SiGe9 (#119) (+1.6% strain along [110], no Poisson relaxation) was studied in DFT-LDA, where its lowest optical phonon at the zone centre (negative if imaginary) equals 64.88 cm⁻¹.
Al6TeO12 (#148) was studied in r²SCAN, where its lowest optical phonon at the zone centre (negative if imaginary) equals 238.5 cm⁻¹.
Within HSE, CoPd7 (#225) is found to have a lowest optical phonon at the zone centre (negative if imaginary) of 86.29 cm⁻¹.
Within r²SCAN, Cd2Zn3S2Te3 (R3m) (at 1 GPa) is found to have a lowest optical phonon at the zone centre (negative if imaginary) of 24.18 cm⁻¹.
Within PET-OMat-S (machine-learned potential), Ru3InSiGe (#139) is found to have a lowest optical phonon at the zone centre (negative if imaginary) of -41.63 cm⁻¹.
SiGe7 (#115) (-3% [110] uniaxial strain) was studied in DFT-LDA, where its lowest optical phonon at the zone centre (negative if imaginary) equals 66.89 cm⁻¹.
Within HISS, CoMn2Ni (#123) (constrained to the CoPt2Ni lattice) (remark: doubtful: a control may not isolate what it is meant to, or may not be quite as described) is found to have a lowest optical phonon at the zone centre (negative if imaginary) of 172.6 cm⁻¹.
Within PET-OMAD-S (machine-learned potential), NbMoSi (P-62m) is found to have a lowest optical phonon at the zone centre (negative if imaginary) of 109.9 cm⁻¹.
Sn3Ge5 (#115) (+1.5% biaxial (110) strain at constant perpendicular cell length) was studied in r²SCAN, where its lowest optical phonon at the zone centre (negative if imaginary) equals 53.41 cm⁻¹.
Sc2YAl2N5 (#160) (ε_biax = +3% in the (0001) plane) was studied in PET-OMat-S+D3(BJ) (machine-learned potential), where its lowest optical phonon at the zone centre (negative if imaginary) equals 108.7 cm⁻¹.
Within r²SCAN, Ge5S2Se3 (#166) is found to have a lowest optical phonon at the zone centre (negative if imaginary) of -131.8 cm⁻¹.
iridium triantimonide (#204) (ε_biax = -2.4% in the (111) plane) was studied in r²SCAN, where its lowest optical phonon at the zone centre (negative if imaginary) equals 84.69 cm⁻¹, its mean lattice thermal conductivity at 300 K equals 19.65 W/(m K), its lattice thermal conductivity across the c axis at 300 K equals 19.90 W/(m K), its lattice thermal conductivity along the c axis at 300 K equals 19.15 W/(m K) and its mean lattice thermal conductivity at 300 K with a single isotope of each element equals 19.85 W/(m K). When unstrained IrSb3 (Im-3) is measured, the thermal conductivity is 16 W/(m K) (300 K). When unstrained IrSb3 (skutterudite, Im-3) is measured, the thermal conductivity is 9 W/(m K) (300 K) and the thermal conductivity is 16 W/(m K) (298 K, lattice part).
Hg3Zn2Se5 (#160) was studied in r²SCAN, where its lowest optical phonon at the zone centre (negative if imaginary) equals 16.24 cm⁻¹.
Ba5Bi2OSe (#123) was studied in MACE-MPA-0 (machine-learned potential), where its lowest optical phonon at the zone centre (negative if imaginary) equals -43.03 cm⁻¹.
orthorhombic tungsten monoboride (+0.5% [001] uniaxial strain) was studied in r²SCAN, where its lowest optical phonon at the zone centre (negative if imaginary) equals 157.8 cm⁻¹.
Within HSE, AlB2-type scandium diboride (#191) (ε_biax = +1.6% in the (0001) plane) is found to have a lowest optical phonon at the zone centre (negative if imaginary) of 408.7 cm⁻¹.